DFT results

VRb3Cl6 in R-3m / r2SCAN+U / mean atomic volume 33 Å³ per atom
AgRu in R-3m / DFT (PBEsol) (remark: without LO-TO splitting) / highest Γ-point phonon frequency 229 cm⁻¹
K4MgSb2 in R-3m / r2SCAN+rVV10 / calculated density 2.25 g/cm³ / energy above the lowest-energy combination of other phases 103 meV atom⁻¹ / cohesion energy 2.12 eV atom⁻¹
ScRhH2 in P4/mmm / r2SCAN meta-GGA / mean atomic volume 10 Å³ per atom
PtUSb in Imm2 / DFT (PBE) / net magnetization 0.0 μ_B/atom
CrTlO3 in R3c / r2SCAN meta-GGA / maximum local magnetic moment 2.35 μ_B / magnetization 0.00 T / magnetic energy difference ΔE = E_other − E_FM (lowest-energy other order) -34 meV per magnetic atom; vs observed: CrTlO3 (Pnma): ordered moment = 2.46 μB (for Cr, 1.5 K, neutron powder diffraction)
WMoSi4 in C2/m, (100) surface, 15.7 Å film / DFT (PBE) / average nearest-neighbor distance ⟨d_NN⟩ 2.576 angstrom / distance between the top and bottom atomic planes of the slab 14.25 angstrom / minimum nearest-neighbour distance 2.527 angstrom
Al3YN4 in C2/m, (100) face, 14.8 Å film / HSE06@PBE / E_vac − E_CBM 2.2 eV
Pb2ZrTiO6 in Pmm2, +0.75% uniaxial strain along [100] / DFT (PBEsol) / calculated smallest direct gap 2.311 eV
LuKSe2 in R-3m / r2SCAN meta-GGA / net magnetization 0.0 μ_B/atom
Cs2UZrO6 in Fm-3m / DFT-LDA / mean atomic volume 15 Å³ per atom
Cu2AuAsSe4 in P-42m / PBE+D4 / mean atomic volume 23 Å³ per atom
Mn(HCO2)2 in P21/c / r2SCAN+U+rVV10 / mean atomic volume 10 Å³ per atom
LuMgAlC2 in P3m1 / r2SCAN meta-GGA / calculated density 6.39 g/cm³ / energy above the lowest-energy combination of other phases 110 meV atom⁻¹ / cohesion energy 5.24 eV atom⁻¹
rutile TiO2 in P42/mnm / GFN1-xTB (tight binding) / m_e* 1.15 m₀; vs observed: TiO2 (anatase, I41/amd): electron mass = 1 m_e (single crystal)
PdNa2Cl4 in Cmmm / r2SCAN+rVV10 / mean atomic volume 23 Å³ per atom; vs observed: PdNa2Cl4 (P4/ncc): volume = 24.56 Å³/atom (diffraction)
LaSiI in P-3m1 / r2SCAN+rVV10 / calculated density 5.34 g/cm³ / energy above the lowest-energy combination of other phases -23 meV atom⁻¹ / cohesion energy 4.78 eV atom⁻¹ / density of states at the Fermi energy 0.29 per eV per atom
GaSb-I, +2% biaxial strain in the (001) plane / DFT (PBEsol) / calculated band gap 0.0 eV; vs observed: unstrained GaSb (cubic, F-43m): band gap = 0.7 eV (300 K)
CrCaF4 in P4/mcc / r2SCAN+U / maximum local magnetic moment 2.88 μ_B / magnetization 0.00 T / magnetic energy difference ΔE = E_other − E_FM (lowest-energy other order) -181 meV per magnetic atom
Cs2O2 in Immm / r2SCAN meta-GGA / net magnetization 0.0 μ_B/atom
LaLiI2 in P-3m1 / r2SCAN+rVV10, from the Fermi surface / mean intraband plasma frequency 2.50 eV
La2PI2 in P-3m1 / isotropic Eliashberg theory in PBEsol / T_c (isotropic Migdal–Eliashberg) 0.0 K
TiP-type ZrAs in P63/mmc, -1% biaxial strain in the (0001) plane / PET-MAD-S 1.6 (machine-learned potential) / energy difference ΔE with respect to the unstrained lattice 1.581 meV atom⁻¹ / average in-plane stress (tensile positive) -1.224 GPa
CrCsF3 in P3121 / r2SCAN+rVV10 / calculated density 5.00 g/cm³ / energy above the lowest-energy combination of other phases 71 meV atom⁻¹ / cohesion energy 4.34 eV atom⁻¹